Computed values

rock-salt ZnO (Fm-3m) (+0.75% uniaxial strain along [001]) was studied in PBEsol, where its lowest optical phonon at the zone centre (negative if imaginary) equals 208.2 cm⁻¹, its mean lattice thermal conductivity at 300 K equals 9.065 W/(m K), its lattice thermal conductivity across the c axis at 300 K equals 9.170 W/(m K), its lattice thermal conductivity along the c axis at 300 K equals 8.855 W/(m K) and its mean lattice thermal conductivity at 300 K with a single isotope of each element equals 9.181 W/(m K). As measured, unstrained ZnO (P63mc) has a thermal conductivity of 55 W/(m K) (along c, 295 K, time-domain thermoreflectance). As measured, unstrained ZnO (hexagonal, P63mc) has a thermal conductivity of 54 W/(m K) (300 K, mean over crystal axes). As measured, unstrained ZnO (wurtzite, P63mc) has a thermal conductivity of 60 W/(m K) (in the basal plane).